DFT results

When C$_{20}$H$_{28}$Br$_{2}$N$_{8}$ (P$\bar{1}$) is calculated with r²SCAN+rVV10, the volume is 9.1 Å³/atom.
When Bi$_{2}$CrS$_{4}$ (bismuth chromium sulfide) (C2/m) is calculated with r²SCAN, the volume is 23.5 Å³/atom.
We ran r²SCAN+rVV10 on Sr$_{2}$In$_{3}$PaSe$_{6}$ (strontium indium protactinium selenide) (C2/m) and found that its volume is 30.4 Å³/atom.
Experiment gives SrCrF6 (R-3m) a volume of 12.52 Å³/atom (diffraction). When SrCrF6 (C2/m) is calculated with r²SCAN+U, the volume is 12.5 Å³/atom.
We ran r²SCAN+rVV10 on InSn2SbTe5 (Cmc21) and found that its volume is 33.2 Å³/atom.
When unstrained VSe (P63/mmc) is measured, the volume is 16.59 Å³/atom (diffraction). When VSe (vanadium selenide) (Cmcm) (uniaxial strain ∥ [010]: -1.5%) is calculated with MACE-MPA-0 (machine-learned potential) (remark: doubtful: it relaxed to a cell whose proportions differ from the given one's by over 8%), the volume is 17.9 Å³/atom.
Experiment gives BaSO4 (Pnma) a volume of 14.44 Å³/atom (diffraction). When baryte (BaSO$_{4}$) is calculated with r²SCAN+rVV10, the volume is 14.2 Å³/atom.
When Nb$_{2}$PdPtGe$_{2}$ (niobium palladium platinum germanide) (Pmc2$_{1}$) is calculated with PET-OMat-S (machine-learned potential), the volume is 16.2 Å³/atom.
We ran HSE06 on MgHgSnPbP4 (I-4) and found that its volume is 25.8 Å³/atom.
We ran r²SCAN on intermetallic La$_{4}$FeZn$_{3}$ (P4/mmm) and found that its volume is 26.1 Å³/atom.
When intermetallic La$_{3}$Rh$_{8}$Pt (R$\bar{3}$m) is calculated with r²SCAN, the volume is 18.2 Å³/atom.
When La$_{2}$MgO$_{4}$ (lanthanum magnesium oxide) (Pbcm) is calculated with r²SCAN, the volume is 14.4 Å³/atom.
In the lab, unstrained InPS4 (I-4) shows a volume of 23.87 Å³/atom (diffraction). When InPS$_{4}$ (I$\bar{4}$) (uniaxial strain ∥ [001]: +1%) is calculated with PBEsol, the volume is 23.8 Å³/atom.
In the lab, ZrSiSe (P4/nmm) shows a volume of 18.30 Å³/atom (diffraction). When ZrSiSe (P4/nmm) is calculated with r²SCAN, the volume is 18.8 Å³/atom.
We ran r²SCAN on Ti$_{2}$Rh$_{4}$SiGe (Cmmm) (biaxially strained by -0.75% in the (001) plane) and found that its volume is 13.7 Å³/atom.
When SrCaSn$_{2}$O$_{6}$ (strontium calcium tin oxide) (Pmc2$_{1}$) is calculated with r²SCAN, the volume is 12.8 Å³/atom.
We ran PET-OMat-S (machine-learned potential) on Ga3GeCN3 (Pm) (at 4.5 GPa) and found that its volume is 11.6 Å³/atom.
When Sr2Pb2SmCu3O8 (P4/mmm) is calculated with r²SCAN, the volume is 14.5 Å³/atom.
We ran r²SCAN+rVV10 on Ti6Nb3NiPd2 (Cmmm) and found that its volume is 15.9 Å³/atom.
When BaV(PO4)2 (C2/m) is calculated with r²SCAN+U, the volume is 13.6 Å³/atom.
We ran r²SCAN+rVV10 on Rb$_{3}$Sc$_{2}$InS$_{6}$ (rubidium scandium indium sulfide) (C2/m) and found that its volume is 24.4 Å³/atom.
We ran r²SCAN on intermetallic BaPtIn$_{2}$Sn (I4mm) and found that its volume is 27.1 Å³/atom.
We ran PET-OMat-S (machine-learned potential) on LiFeCl$_{4}$ (lithium iron chloride) (I$\bar{4}$) (remark: doubtful: it relaxed to a cell whose proportions differ from the given one's by over 8%) and found that its volume is 30.3 Å³/atom.
We ran HSE06 on intermetallic Sr$_{3}$Zn$_{4}$ (Immm) and found that its volume is 30.1 Å³/atom.